First-principles data

We ran DFT-LDA on SeOH2 (Pca21, No. 29) (under 3 GPa pressure) and found that its computed electronic band gap is 1.88 eV.
We ran evGW0@r²SCAN on BiInCs2I6 (Fm-3m, No. 225) and found that its computed electronic band gap is 0.98 eV.
We ran r²SCAN50 on RhNaCs2F6 (Fm-3m, No. 225) (+1.5% (001) biaxial strain) and found that its computed electronic band gap is 8.85 eV.
We ran r²SCAN+D3(BJ) on HfVS4 (P2/m) and found that its computed electronic band gap is 0.00 eV.
We ran HSE06 hybrid DFT on ordered Y3SbTe1.5Se0.5 (C2/m, No. 12) and found that its computed electronic band gap is 0.00 eV.
We ran r²SCAN+rVV10 on BiInO4 (Cmmm) and found that its computed electronic band gap is 0.00 eV.
We ran r2SCAN meta-GGA on Pd2BaSi (Cmcm, No. 63) and found that its computed electronic band gap is 0.00 eV.
We ran HSE06 hybrid DFT on Cu2CsP (I41/amd, No. 141) (under 0.5 GPa pressure) and found that its computed electronic band gap is 1.69 eV.
When NbTa2Sb (P42/mmc, No. 131) is calculated with r2SCAN meta-GGA, the computed electronic band gap is 0.00 eV.
We ran HSE06 hybrid DFT on thenardite-type silver sulfate and found that its computed electronic band gap is 3.01 eV. In experiments on Ag2SO4 (Fddd), the optical gap is 3.86 eV (at room temperature, by diffuse reflectance, on a polycrystalline sample).
When Ga3Si4S3 (P3m1, No. 156) is calculated with HSE06 hybrid DFT, the computed electronic band gap is 1.25 eV.
We ran HSE06 hybrid DFT on P2Te2S9 (Cc) and found that its computed electronic band gap is 2.02 eV.
We ran optB86b-vdW on inverse spinel magnesium indium sulfide (Imma, No. 74) and found that its computed electronic band gap is 0.95 eV.
When Zn3Tl2Te4 (Ibam, No. 72) is calculated with HSE06 hybrid DFT, the computed electronic band gap is 0.90 eV.
When a (110) slab of alumina (Al2O3) (C2/c, No. 15) (film 9.3 angstroms in thickness) is calculated with HSE06 hybrid DFT, the computed electronic band gap is 5.52 eV. In the lab, bulk Al2O3 (phase not stated) shows a band gap of 9.0 eV.
We ran HSE06 hybrid DFT on MgSmCsCl6 (P312, No. 149) (remark: 4f levels left out) and found that its computed electronic band gap is 6.52 eV.
When GaAs (P42/mnm) is calculated with B1WC, the computed electronic band gap is 1.35 eV. As measured, GaAs (phase not stated) has a band gap of 1.43 eV (E0 gap).
When ordered CaPbAs0.5P0.5 (P4mm, No. 99) is calculated with HSE06 hybrid DFT, the computed electronic band gap is 0.00 eV.
We ran optB86b-vdW on C20H17N3O3 (P1, No. 1) (under 0.5 GPa pressure) and found that its computed electronic band gap is 2.81 eV.
When Zn5Pd4Ca2 (Fmmm, No. 69) is calculated with r2SCAN meta-GGA, the computed electronic band gap is 0.00 eV.
When GaInTe (P3m1, No. 156) (+1% strain applied along the [0001] axis) is calculated with AM05, the computed electronic band gap is 0.00 eV.
We ran rev-vdW-DF2 on rhombohedral tungsten disulfide (-1.2% strain applied along the [1-100] axis) and found that its computed electronic band gap is 1.00 eV. Experiment gives unstrained WS2 (3R, R3m) an optical gap of 2.07 eV.
We ran HSE06 hybrid DFT on ordered Cs0.25K0.25Na0.5I (P2/m, No. 10) and found that its computed electronic band gap is 4.65 eV.
When Rb2VSeCl5 (I4mm) (on the lattice of Rb2NbSeCl5) is calculated with PBEsol+U, the computed electronic band gap is 1.02 eV.
When Ag2TlCs2Br7 (I4/mmm, No. 139) is calculated with HSE06 hybrid DFT, the computed electronic band gap is 0.00 eV.
We ran HSE06 hybrid DFT on ordered In0.25Ga1.75O3 (P-1, No. 2) and found that its computed electronic band gap is 3.94 eV.
We ran HSE06@PBE on SrZn2P2 (P-3m1) (at 3 GPa) and found that its computed electronic band gap is 1.47 eV. In the lab, SrZn2P2 (P-3m1) shows an optical gap of 1.7 eV (an indirect gap, at an unstated temperature, from a diffuse-reflectance Tauc plot, on a powder).
We ran HSE06 hybrid DFT on In2CeNaI6 (R3, No. 146) and found that its computed electronic band gap is 3.26 eV.
We ran M06-SX on AlIn2P2As (I-4m2, No. 119) (-1.6% (001) biaxial strain) and found that its computed electronic band gap is 1.87 eV.
We ran HSE06 hybrid DFT on TaWSe3Te (P3m1) (-1.5% biaxial strain in the (0001) plane) and found that its computed electronic band gap is 0.00 eV.
When Al2BAs3 (P3m1) (+1% biaxial strain in the (0001) plane) is calculated with TASK, the computed electronic band gap is 0.93 eV.
When Co3In2 (P4/mmm) is calculated with GGA-PBEsol, the computed electronic band gap is 0.00 eV.